{"formula": "Ba2PtZnP2", "sg": "P-6m2", "xc": "r²SCAN", "formation energy per atom [eV/atom]": -1.03}
{"formula": "Li4BaZn", "sg": "P-3m1", "xc": "r²SCAN", "formation energy per atom [eV/atom]": -0.02}
{"formula": "A15 Nb3Sn", "xc": "rev-vdW-DF2", "formation energy per atom [eV/atom]": -0.08, "observed": "NbSn0.3333 (alloy, Pm-3n): formation enthalpy -21.59 kJ/mol, or -0.1678 eV/atom (298 K, Knudsen effusion mass spectrometry at high temperature)"}
{"formula": "Ac2NiMnO6", "sg": "P4/mmm", "xc": "r²SCAN+U", "formation energy per atom [eV/atom]": -2.80}
{"formula": "Y3Tc5NiSi6", "sg": "F222", "xc": "r²SCAN+rVV10", "formation energy per atom [eV/atom]": -0.70}
{"formula": "YAlN2", "sg": "P4/nmm", "xc": "SCAN", "remark": "doubtful: it includes the strain energy of another functional's geometry", "formation energy per atom [eV/atom]": -1.50}
{"formula": "HfO2", "sg": "Pnma", "xc": "r²SCAN", "formation energy per atom [eV/atom]": -3.77, "observed": "HfO2 (monoclinic, P21/c): formation enthalpy -1144.7 kJ/mol (298 K)"}
{"formula": "TlCdAsTe3", "sg": "P3m1", "xc": "r²SCAN", "formation energy per atom [eV/atom]": -0.23}
{"formula": "Na2BaO(O2)", "sg": "P6_3mc", "xc": "r²SCAN", "formation energy per atom [eV/atom]": -1.66}
{"formula": "Li2PdAg2", "sg": "R-3m", "xc": "r²SCAN", "formation energy per atom [eV/atom]": -0.21}
{"formula": "Ru2Be3", "sg": "P4/mbm", "xc": "r²SCAN", "formation energy per atom [eV/atom]": -0.42}
{"formula": "ε-Ni3N", "xc": "r²SCAN", "formation energy per atom [eV/atom]": 0.03}
{"formula": "Hf3MoTc2Ge3", "sg": "Amm2", "xc": "GGA-PBEsol", "formation energy per atom [eV/atom]": -0.66}
{"formula": "NaAsS2", "sg": "P21/c", "xc": "r²SCAN+rVV10", "formation energy per atom [eV/atom]": -0.72}
{"formula": "PaH2", "sg": "R-3m", "xc": "r²SCAN", "formation energy per atom [eV/atom]": -0.30}
{"formula": "SrSc2Se4", "sg": "Pnma", "xc": "r²SCAN+rVV10", "formation energy per atom [eV/atom]": -2.12}
{"formula": "AgAlSSe", "sg": "R3m", "xc": "GGA-PBEsol", "formation energy per atom [eV/atom]": -0.54}
{"formula": "MnFeNi", "sg": "P3m1", "xc": "GGA-PBE", "remark": "doubtful: it includes the strain energy of another functional's geometry", "formation energy per atom [eV/atom]": 0.09}
{"formula": "CsAgHfF6", "sg": "P3m1", "xc": "r²SCAN", "formation energy per atom [eV/atom]": -3.19}
{"formula": "Tl2PbSnF6", "sg": "R3", "xc": "r²SCAN+rVV10", "formation energy per atom [eV/atom]": -2.24}
{"formula": "KSb", "sg": "P4_2", "xc": "r²SCAN+rVV10", "formation energy per atom [eV/atom]": -0.48, "observed": "KSb (P21/c): formation enthalpy -82.42 kJ/mol (298.15 K, National Bureau of Standards selected value)"}
{"formula": "KOCN", "sg": "Ima2", "xc": "r²SCAN+rVV10", "formation energy per atom [eV/atom]": -1.12}
{"formula": "AgNO2", "sg": "Imm2", "case": "sheet, 1 layer", "xc": "rVV10", "formation energy per atom [eV/atom]": -0.08}
{"formula": "NaAg(CN)2", "sg": "C2/c", "xc": "HSE", "formation energy per atom [eV/atom]": 0.04}